crystal & symmetry & case & theory & result & observed \\
\hline
Cd2WVN4 & P-6m2 & - & PBEsol+DMFT & electronic heat capacity coefficient γ 16.280 mJ/(mol K²) & - \\
C49-Si$_{2}$Ti & - & - & PBEsol+DMFT at 600 K with a fixed double counting & magnetic ions' share of the states at the poorer edge of the gap by DMFT, taken as 0 if there is no gap or a wide band sets it 0.00 %; electronic heat capacity coefficient by DMFT 1.86 mJ/(mol K²) & Si2Ti (Fddd): Sommerfeld coefficient = 3.36 mJ/(mol K²) (from 1.6 to 22 K, from the heat capacity, on a single crystal) \\
AgMn$_{2}$Se$_{4}$Sn & I$\bar{4}$2m, #121 & - & r2SCAN+rVV10 & energy above hull 104 meV/atom; cohesive energy 3.59 eV/atom; states at Fermi level 0.03 per eV per atom; unenhanced Sommerfeld coefficient 0.56 mJ/(mol K²); density 5.04 g/cm³; formation energy with spin-orbit coupling -0.536 eV/atom & - \\
GaO$_{4}$Sb & Cmmm, #65 & - & harmonic phonons in HSE06 (as a correction to r2SCAN's) & vibrational entropy at 298 K by HSE06 96.0 J/(mol K); harmonic heat capacity at 298 K by HSE06 106.8 J/(mol K); ratio of the lowest phonon gap's upper edge to its lower (1 if there is no gap) by HSE06 1; highest phonon at Γ without the LO shift by HSE06 808 cm⁻¹; most imaginary phonon (negative, or 0 if there is none) by HSE06 0 cm⁻¹; lowest optical phonon at Γ (negative if imaginary) by HSE06 147 cm⁻¹ & - \\
spessartine (Al$_{2}$Mn$_{3}$O$_{12}$Si$_{3}$) & - & - & r2SCAN+U & vibrational entropy (50 K) 10 J/(mol K); vibrational entropy (100 K) 56 J/(mol K); vibrational entropy (200 K) 178 J/(mol K); vibrational entropy (298 K) 294 J/(mol K); vibrational entropy (600 K) 568 J/(mol K); vibrational entropy (1000 K) 804 J/(mol K) & standard entropy = 335.3 J/(mol K) (spessartine, 298 K) \\
Ba$_{2}$CrO$_{4}$ & I4/mmm, #139 & lattice fixed to that of Ba$_{2}$MoO$_{4}$ & PBEsol+DMFT & electronic heat capacity coefficient γ 69.986 mJ/(mol K²) & - \\
CoO$_{2}$ & Pbcn, #60 & - & r2SCAN+U & energy above hull 140 meV/atom; states at Fermi level 0.11 per eV per atom; unenhanced Sommerfeld coefficient 0.81 mJ/(mol K²); density 5.98 g/cm³ & - \\
Hf2Te3 & P21/m & - & r2SCAN+rVV10 & energy above hull 9 meV/atom; cohesive energy 5.09 eV/atom; states at Fermi level 0.20 per eV per atom; unenhanced Sommerfeld coefficient 2.35 mJ/(mol K²); density 8.83 g/cm³; formation energy with spin-orbit coupling -0.903 eV/atom & - \\
CoTa$_{2}$ & I4/mcm, #140 & - & PBEsol+DMFT & electronic heat capacity coefficient γ 6.021 mJ/(mol K²) & - \\
Hf$_{2}$N$_{2}$O & I4/mmm, #139 & - & DFT (PBEsol) & lowest optical phonon at the zone centre (negative if imaginary) 170.7 cm⁻¹; mean electronic relative permittivity 5.417; heat capacity at constant pressure at 300 K 93.45 J/(mol K); entropy at 298.15 K 104.70 J/(mol K); long-wavelength refractive index (mean over directions) 2.327; birefringence (extraordinary less ordinary index) -0.438 & - \\
pyrite-type PdS2 & Pa-3 & - & DFT (r2SCAN) & energy above hull 75 meV/atom; cohesive energy 3.61 eV/atom; states at Fermi level 0.61 per eV per atom; unenhanced Sommerfeld coefficient 4.32 mJ/(mol K²); density 5.44 g/cm³ & PdS2 (Pbca): density = 4.91 g/cm³ \\
BiInNi & F$\bar{4}$3m, #216 & - & DFT (r2SCAN) & energy above hull 114 meV/atom; cohesive energy 3.15 eV/atom; states at Fermi level 0.39 per eV per atom; unenhanced Sommerfeld coefficient 2.73 mJ/(mol K²); density 9.78 g/cm³; formation energy with spin-orbit coupling -0.002 eV/atom & - \\